DFT results

According to GW (G0W0 from PBE), alpha-Mg3Sb2 (external pressure of 2 GPa) has a calculated lowest direct band-gap energy E_dir of 1.721 eV. At the SevenNet-0+D3(BJ) (machine-learned potential) level, alpha-PbCsI3 (space group Pm-3m, no. 221) shows a volume per atom of 50.0 Å³/atom. When PbCsI3 (Pnma) is measured, the volume is 47.46 Å³/atom (295 K, diffraction).